First-principles data

## barium nickelate (P63mc), +2.4% uniaxial deformation along [1-100]
DFT-PBEsol results
calculated minimum direct energy gap: 1.181 eV

## LaSc2H3At6 (Cm), on the lattice of LaSc2F3At6
HSE06+D3(BJ) results
calculated minimum direct energy gap: 2.860 eV

## C2H12F6N6Ti (C2/m), +2.4% biaxial strain in (001), no Poisson relaxation
r²SCAN0 results
calculated minimum direct energy gap: 5.802 eV

## BiSeI (P21/m)
HSE06+D3 results
calculated minimum direct energy gap: 2.192 eV
measured: BiSeI (Pnma): smallest direct gap 1.39 eV (film, room-temperature photoluminescence peak)

## C3S8 (P-1)
HSE06+D3(BJ) results
calculated minimum direct energy gap: 2.552 eV

## Au4RbCs3 (Pm-3m)
B3PW91 results
calculated minimum direct energy gap: 2.886 eV

## AlKTe2 (I4/mcm)
SG4 results
calculated minimum direct energy gap: 1.715 eV

## Tl2Fr2I3Br (Pm), ε = +2% along [001], all other strain components zero
DFT-HSE06 results
calculated minimum direct energy gap: 3.863 eV

## chalcopyrite copper gallium sulfide (I-42d)
DFT (LDA) results
calculated minimum direct energy gap: 0.823 eV
measured: band gap 2.43 eV (chalcopyrite, 300 K)

## cubic cesium lead bromide (Pm-3m), -0.5% uniaxial deformation along [110]
DFT-PBEsol results
calculated minimum direct energy gap: 1.364 eV

## CaMg5As4 (P-3m1)
HSEsol results
calculated minimum direct energy gap: 1.917 eV

## GaAl3In4O12 (P-1)
DFT-PBEsol results
calculated minimum direct energy gap: 2.339 eV

## Ag4CdHgSn2S4Se4 (P1), at 1 GPa
DFT-PBEsol results
remark: doubtful: the gap is so narrow that the bands may be crossed or inverted
calculated minimum direct energy gap: 0.027 eV

## Ruddlesden-Popper Ba2SnO4 (I4/mmm), +4.5% uniaxial strain along [100], other dimensions held
DFT-HSE06 results
calculated minimum direct energy gap: 4.367 eV

## CdSbO2F (P21/m), ε = +2% along [010], all other strain components zero
HSEsol results
calculated minimum direct energy gap: 3.060 eV

## lithium gallium telluride (P-4m2)
PBE0 results
calculated minimum direct energy gap: 2.139 eV
measured: LiGaTe2 (chalcopyrite, I-42d): band gap 2.41 eV (single crystal, 298 K)